Computed values

r2SCAN meta-GGA predicts that Zr₂O(AsO₄)₂ [Cmce, No. 64] has a mean Bader effective charge QB of Zr of 2.77 e, a mean Bader effective charge QB of As of 2.91 e and a mean Bader effective charge QB of O of -1.26 e.
r2SCAN+rVV10 gives NaLiPu₂Br₈ [P2/m, No. 10] a formation energy relative to the convex hull of 51 meV/atom, an atomization energy per atom of 3.66 eV per atom, a density of 5.06 g/cc and a formation energy per atom including spin-orbit coupling of -1.808 eV per atom.
DFT (PBEsol) gives Al incorporated on the Ga sublattice in AgCd₂GaS₂Se₂ [Pm, No. 6] (1 in 4) a substitutional energy of -0.7 eV.
r2SCAN meta-GGA gives Nb₂WB₂ [P4/mbm, No. 127] a DOS at the Fermi level (SOC included) of 0.23 per eV per atom and a SOC-corrected cohesive energy of 7.22 eV per atom.
DFT (PBEsol) predicts that awaruite (Ni₃Fe) has a θD^el of 524.3 K. Experimentally, Ni3Fe (phase not stated) has a Debye temperature of 400 K (calorimetric, approximate value, specific heat).
rev-vdW-DF2 predicts that GeAsSe [Pnna] has a volume per atom of 26 Å^3/atom. In experiments on it, the volume is 24.94 Å³/atom (diffraction).
r2SCAN+rVV10 predicts that Cmcm ScGe(010) on Pnma LaLuO3(100) (remark: this method failed a lab check: work of separation) has a work per unit area to separate the interface into two free surfaces of 1.50 J/m2.
r2SCAN meta-GGA predicts that FeSi [Pm-3m] has a mean phonon frequency ⟨ω⟩ for Fe atoms of 278 cm^-1 and a mean phonon frequency ⟨ω⟩ for Si atoms of 348 cm^-1.
r2SCAN meta-GGA predicts that ScHf2Zr [Imm2] (remark: metallic, and in good metals electrons carry most of the heat) has a bulk-to-shear modulus ratio of 1.62, a longitudinal speed of sound of 4.35 km s⁻¹, a S-wave velocity VS of 2.53 km s⁻¹, an average sound velocity of 2.80 km s⁻¹, a Debye temp. of 294 K and a minimum lattice thermal conductivity of 0.65 W/m·K.
r2SCAN meta-GGA gives Gd₃CCl₃ [I4₁32, No. 214] a heat of formation of -1.8 eV per atom.
r2SCAN shifted to the HSE06 gap+SOC gives K₂U₂MoO₁₀ [P2₁/c, No. 14] an energy at which direct absorption first reaches 1 per micrometre of 3.27 eV, a computed absorption threshold measured from the band-gap energy of 0.05 eV, an energy at which direct absorption first reaches 10 per micrometre of 3.92 eV, a direct absorption coefficient at 589 nm of 0.00 per μm and a η_max of an ideal 0.5 μm thick solar cell (direct transitions only) of 2.0 %.
r2SCAN+rVV10 predicts that CaNb₃O₆ [Immm, No. 71] has a maximum on-site magnetic moment of 0.17 Bohr magnetons, a magnetic polarization J of 0.00 T and an energetic preference for ferromagnetism over the lowest-lying alternative ordering of -10 meV per magnetic atom.
r2SCAN meta-GGA gives Co₂Ni₃Pd [R3̄m, No. 166] a computed band gap of 0.0 eV.
r2SCAN+rVV10 gives NH4BH4 [Pma2] a formation energy relative to the convex hull of 67 meV/atom, an atomization energy per atom of 3.20 eV per atom and a density of 0.82 g/cc.
r2SCAN meta-GGA gives HfZr₃C₂Sb₂ [P3m1, No. 156] (remark: metallic, and in good metals electrons carry most of the heat) a bulk-to-shear modulus ratio of 2.43, a longitudinal speed of sound of 5.18 km s⁻¹, a S-wave velocity VS of 2.67 km s⁻¹, an average sound velocity of 2.99 km s⁻¹, a Debye temp. of 341 K and a minimum lattice thermal conductivity of 0.86 W/m·K.
r2SCAN+rVV10 shifted to the HSE06 gap gives KAcSnS₄ [P2₁/m, No. 11] a refractive index n (λ → ∞) of 2.18, an optical dielectric constant of 4.74, a refractive index n (λ = 589 nm) of 2.27, a long-wavelength Δn of 0.080, a birefringence (λ = 589 nm) of 0.095 and an Abbe number of 17.
HSE06 hybrid DFT predicts that the (100) surface of CuGaSiSe4 [I-4] (ending in half a plane of Se over CuGaSi, from the bulk band edges) has an E_vac − E_CBM of 4.0 eV.
r2SCAN+SOC predicts that Rb₂Au₂ZrTe₄ [C222, No. 21] has a spin-splitting energy ΔE (VB) of 11 meV, a VB spin-splitting coefficient α of 0.30 eV Å, a conduction-band spin splitting Δc of 11 meV and a spin-splitting parameter α of the conduction band of 0.27 eV Å.
r2SCAN meta-GGA predicts that LaAg₄Al₂ [I4/mmm, No. 139] has a mean Bader atomic volume of lanthanum of 21.2 Å³, a mean Bader atomic volume of silver of 21.3 Å³ and a mean Bader atomic volume of aluminum of 14.4 Å³.
r2SCAN meta-GGA gives Lu₂ScNbO₇ [Cmcm, No. 63] a unit-cell parameter a of 10.34 angstrom, a length of lattice vector b of 7.200 angstrom, a c-axis length of 7.243 angstrom, a density of 7.386 g/cc and an average nearest-neighbor distance of 2.064 angstrom.
r2SCAN meta-GGA gives KTl2F8 [C2/m] a number of electrons in occupied 3p states per K atom of 6.0, a DOS-weighted average of E − E_VBM over occupied K 3p states of -8.85 eV, a number of electrons in occupied 6s states per Tl atom of 0.6, a DOS-weighted average of E − E_VBM over occupied Tl 6s states of -4.39 eV, a number of electrons in occupied 6p states per Tl atom of 0.5 and a DOS-weighted average of E − E_VBM over occupied Tl 6p states of -2.33 eV.
r2SCAN meta-GGA predicts that NbO₂ [C2/m, No. 12] (at 300 K) has a cubic anharmonic force as a percentage of the harmonic force at classical thermal displacements of 15, a percent 4-phonon contribution to τ⁻¹ of heat-carrying phonons of 5 and a percent of lattice heat conduction due to interband phonon tunneling of 2.
r2SCAN+rVV10 predicts that NaEu₂Te₃ [C2/c, No. 15] has a number of electrons in occupied 5d states per Eu atom of 1.6, a number of electrons in occupied 4f states per Eu atom of 6.7, a mean energy of the filled europium 4f states measured from the Fermi level of -0.43 eV, a number of electrons in occupied 5s states per Te atom of 1.6, a mean energy of the filled tellurium 5s states measured from the Fermi level of -10.10 eV and a number of electrons in occupied 5p states per Te atom of 4.6.
r2SCAN meta-GGA gives CaCu₂O₄ [Pmna, No. 53] a mean Bader atomic volume of calcium of 11.4 Å³, a mean Bader atomic volume of copper of 10.8 Å³ and a mean Bader atomic volume of oxygen of 13.0 Å³.